Calculated properties

According to DFT (PBEsol), Cu₂CdSiSeTe₃ (Cm) (-3% uniaxial strain along [100]) has a theoretical direct band gap of 0.332 eV.
At the DFT (PBEsol) level, Sc3ZrPt2 (P4/mmm) shows an average DOS within approximately ±0.2 eV of the Fermi level of 0.824 states/eV per atom, a Hill-averaged shear modulus GH of 47.01 GPa, a modulus of elasticity (Hill average) of 123.5 GPa, an elastic modulus C11 of 173.2 GPa, an elastic modulus C12 of 98.02 GPa and an elastic modulus C13 of 83.47 GPa.
At the DFT (PBEsol) level, Ca2AuNi2 (Immm) shows an average DOS within approximately ±0.2 eV of the Fermi level of 0.510 states/eV per atom, a Hill-averaged shear modulus GH of 32.61 GPa, a modulus of elasticity (Hill average) of 86.07 GPa, an orientationally averaged unscreened plasma frequency of 3.825 eV, a ⟨ρλ⟩ (orientational average) of 16.75 10⁻¹⁶ Ω m² and a νH of 0.320.
According to DFT (r2SCAN), zinc sulphide (P6₃mc) has an incompressibility of 78 GPa. In the lab, ZnS (zincblende, F-43m) shows a bulk modulus of 77 GPa.
At the optB86b-vdW level, the neutral point defect V_Si (next to 1 Ge and 3 Si) in ordered Ge₀.₂₅Si₀.₇₅ (Pmm2) (32-atom cell) (remark: doubtful) shows a net spin magnetization integrated over the cell of 0.477 μB and a maximum local spin moment of 0.128 μB.
According to optB86b-vdW, ScAlCO (P63mc) has an atomic volume of 11.6 Å³/atom. In the lab, ScAlCO (R-3m) shows a volume of 11.55 Å³/atom (293 K, diffraction).
According to DFT (r2SCAN), FeNiAl₁₂ (Amm2) has a net magnetization of 0.01 μB per atom.
According to DD-RSH-CAM, the point defect Li_Zn in ordered Mg₀.₅Hg₀.₂₅Zn₀.₂₅S (I-42m) has a (+1/−1) CTL above the VBM of 1.26 eV and a (+1/−1) CTL below the CBM of 2.26 eV.
According to DFT (r2SCAN), CaIn(BO₃)₂ (R-3) has a net magnetization of 0.10 μB per atom.
According to PET-MAD-S 1.6+D3(BJ) (machine-learned potential), a nanosheet of ReSTe (P-1) (2 layers) has a cleaving energy of 0.35 J m-2.
According to DFT (r2SCAN), YBO₂Se (Cmc2₁) (at 300 K) has a median velocity of the phonons responsible for heat conduction of 3.6 km s⁻¹.
According to DFT (r2SCAN), In₂WO₆ (P4₂/mnm) has an energy above hull (E_hull) of 23 meV/atom, an E_coh per atom of 5.35 eV atom⁻¹, a density of 7.63 g/cm^3 and a formation energy with SOC of -2.027 eV atom⁻¹.
At the rev-vdW-DF2 level, La5Si3 (I4/mcm) shows a local spin moment on La of 0.00 μB.
According to r²SCAN+rVV10, the (1-10) surface of LiMoOCl₂F₃ (P-1) has a surface formation energy of 0.27 J m-2.
At the r²SCAN+SOC level, La₅LiS₈ (I-4) shows an enthalpy of formation of -2.42 eV atom⁻¹.
According to DFT (r2SCAN), tin tungstate (P2₁/c) (at 300 K) has a percentage ratio of third-order to harmonic forces under classical thermal sampling of 15, a percentage of the inverse lifetime of heat-carrying phonons due to four-phonon collisions of 17 and a coherence contribution to lattice thermal conductivity in percent of 22.
At the DFT (r2SCAN) level, CuAl2-type Zr₂Ni shows a Tc (μ* = 0.10) of 5.8 K and a Tc (μ* = 0.16) of 3.2 K.
According to r²SCAN+U, LuCuO3 (P21212) has an enthalpy of formation of -2.26 eV atom⁻¹.
According to r²SCAN+rVV10, the PbO (100)/MgF₂ (101) interface has a work of separation W_sep of 0.28 J m-2, a shortest interatomic distance across the interface of 3.20 Å and a dipole-induced potential shift at the interface of -0.51 eV.
At the r²SCAN+rVV10 level, a-Sn₀.₆₈Ga₀.₁₄Al₀.₀₉In₀.₀₉O₁.₈₄ (remark: a learned potential made the glass; this method failed its lab check; its conductivities tend to be low) shows a κAF(300 K) of 0.818 W/m·K and a thermal diffusivity D at T = 300 K of 0.332 mm²/s.
At the HSE12s level, RuRhAu₂ (I-4m2) shows a theoretical band gap Eg of 0.00 eV.
According to DFT (r2SCAN), CrNi₅ (Cmmm) has a density of 8.823 g/cm^3, a mean nearest-neighbour (NN) spacing of 2.466 Å, an a of 3.506 Å, a b-axis lattice constant of 10.52 Å, a unit-cell parameter c of 3.526 Å and a mean distance d_avg of the 12 nearest atoms from the Ni site of 2.483 Å.
At the DFT (r2SCAN) level, CaIrIn₅ (P4/mmm) shows a modulus of rigidity (G) of 35.6 GPa, a Young's modulus E of 91.0 GPa, a Poisson's ratio σ of 0.28, a density of 8.20 g/cm^3, a B of 67.7 GPa and an elastic anisotropy (universal index) of 0.17.
According to r²SCAN+U shifted to the HSE06 gap, NaPb₂MoF₈ (P2/m) has a refractive index in the long-wavelength limit of 1.72, an ε∞ of 2.96, a 589 nm refractive index of 1.76, a double refraction at long wavelengths of 0.036, a birefringence at 589 nm of 0.035 and a reciprocal dispersive power of 29.